- AuBa4Te3 [Pmmm]: r2SCAN+rVV10 computed electronic band gap Eg with SOC included 0.00 eV
- CePt3Al2 [P6/mmm]: r2SCAN computed electronic band gap Eg with SOC included 0.00 eV
- Ag2Fr3Br7 [I4/mmm]: r2SCAN+rVV10 computed electronic band gap Eg with SOC included 0.00 eV
- ordered RhSn0.25Ge0.75 [Pm]: r2SCAN computed electronic band gap Eg with SOC included 0.00 eV
- AuBa2At [R-3m]: r2SCAN+rVV10 computed electronic band gap Eg with SOC included 0.08 eV
- IrSnFeO6 [P-31c]: r2SCAN+U computed electronic band gap Eg with SOC included 0.00 eV
- TlLi2 [Cmcm]: r2SCAN computed electronic band gap Eg with SOC included 0.00 eV
- TaTiS3 [P2_1/m]: r2SCAN computed electronic band gap Eg with SOC included 0.00 eV
- GaxB1−xP (x = 0.969) [F-43m], random-alloy phase: HSE06 computed electronic band gap Eg with SOC included 2.19 eV, computed minimum direct band gap over the sampled k-points 2.84 eV, computed bandgap bowing coefficient b 0.98 eV
- Ca2Au3GaGe4 [P-4m2]: r2SCAN computed electronic band gap Eg with SOC included 0.00 eV
- BiCa2 [P4/nmm]: r2SCAN+rVV10 computed electronic band gap Eg with SOC included 0.00 eV
- HgCs2TeBr6 [Fm-3m]: HSE06 computed electronic band gap Eg with SOC included 0.07 eV
- AlAuTa [P4/nmm]: r2SCAN computed electronic band gap Eg with SOC included 0.00 eV
- Zn6AuNi5 [Cmmm]: r2SCAN computed electronic band gap Eg with SOC included 0.00 eV
- Au2La3 [I4/mmm]: r2SCAN computed electronic band gap Eg with SOC included 0.00 eV
- IrCrP [Pnma]: r2SCAN computed electronic band gap Eg with SOC included 0.00 eV
- Ni4TiZrHfAs4 [Pm]: HSE06 computed electronic band gap Eg with SOC included 0.00 eV
- Pt2La3B2N3 [I4/mmm]: r2SCAN computed electronic band gap Eg with SOC included 0.00 eV
- ordered La3BiTe0.5Se1.5 [C2/m]: r2SCAN+rVV10 computed electronic band gap Eg with SOC included 0.00 eV
- CdSiAs0.75P1.25 [I-42d], random alloy: HSE06 computed electronic band gap Eg with SOC included 1.83 eV
- Ag4PuF10 [I4/m]: r2SCAN+U computed electronic band gap Eg with SOC included 0.00 eV
- In4Au3Sr8N5 [Immm]: r2SCAN computed electronic band gap Eg with SOC included 0.00 eV
- InBi2O6 [P321]: r2SCAN computed electronic band gap Eg with SOC included 0.00 eV
- Sn4Pt3RhBa2 [P-4m2]: r2SCAN computed electronic band gap Eg with SOC included 0.00 eV
- Lu2Ca2CSb2 [I4/mmm]: r2SCAN+rVV10 computed electronic band gap Eg with SOC included 0.00 eV
- In3Ni12W [P4/mmm]: r2SCAN computed electronic band gap Eg with SOC included 0.00 eV
- Heusler SnNbNi2: r2SCAN computed electronic band gap Eg with SOC included 0.00 eV [measured: band gap 0 eV (a metal, no gap)]
- Ag3IrSc4 [R-3m]: r2SCAN computed electronic band gap Eg with SOC included 0.00 eV
- Sc3PaS6 [P21/m]: r2SCAN computed electronic band gap Eg with SOC included 0.00 eV
- Pd2Ca11Ge17O48 [P1]: HSE06 computed electronic band gap Eg with SOC included 3.47 eV, crystal density 4.86 g/cm^3, ΔE vs. competing phases 29 meV/atom
- CuAgGe2Te4 [Fmm2]: HSE06 computed electronic band gap Eg with SOC included 0.00 eV
- Pd3IrB2 [C2/m]: r2SCAN computed electronic band gap Eg with SOC included 0.00 eV